Computed values

Q: What does r2SCAN give for Ta5NbC3 in P3m1?
A: The volume is 13.9 Å³/atom.

Task: estimate the r2SCAN result for the copper titanium tantalum oxide Cu3Ti2TaO8 in C2.
Answer: volume 12.7 Å³/atom

Task: estimate the HSE06+D3(BJ) result for the palladium platinum tin sulfide PdPtSn2S8 in P-1.
Answer: volume 19.5 Å³/atom

Task: estimate the MS2 result for LaPd2As2 in I4/mmm.
Answer: volume 19.0 Å³/atom

Task: estimate the HSE06 result for the magnesium cadmium mercury sulfide MgCdHg4S6 in Cm (-0.8% uniaxial strain along [100]).
Answer: volume 25.3 Å³/atom

Q: What does r2SCAN give for BaCaNi intermetallic in P2_1/m (+2% uniaxial strain along [100])?
A: The volume is 35.6 Å³/atom.

Q: What does r2SCAN give for the iron nickel phosphide Fe3NiP3 in Pnma?
A: The volume is 11.7 Å³/atom.

Task: estimate the r2SCAN+rVV10 result for hexagonal perovskite BaNiO3 (+1.5% biaxial strain in the (10-10) plane).
Answer: volume 13.3 Å³/atom
Measurements on unstrained BaNiO3 (P63/mmc) find a volume of 13.20 Å³/atom (diffraction).

Q: What does r2SCAN give for CaIrSn in P4/nmm?
A: The volume is 23.1 Å³/atom.

Q: What does PET-OMAD-S (machine-learned potential) give for Cd2Mg3S3Se2 in Imm2?
A: The volume is 24.7 Å³/atom.

Task: estimate the r2SCAN+U result for the plutonium zirconium oxide Pu4ZrO10 in R-3m.
Answer: volume 12.8 Å³/atom

Q: What does PBEsol give for the tantalum molybdenum ruthenium silicide TaMoRu2Si2 in Pmm2 (1 + 1 superlattice)?
A: The volume is 14.1 Å³/atom.

Q: What does r2SCAN give for La3OS2 in P-3m1?
A: The volume is 22.5 Å³/atom.

Q: What does HSE06 give for Ca3Al2O6 in I4/mmm?
A: The volume is 11.5 Å³/atom.
As measured, Ca3Al2O6 (Pm-3m) has a volume of 13.43 Å³/atom (diffraction).

Task: estimate the r2SCAN+rVV10 result for La2YCoBi intermetallic in P4/mmm.
Answer: volume 28.3 Å³/atom

Q: What does PBEsol give for In2SnBr2I2 in C2/m?
A: The volume is 35.8 Å³/atom.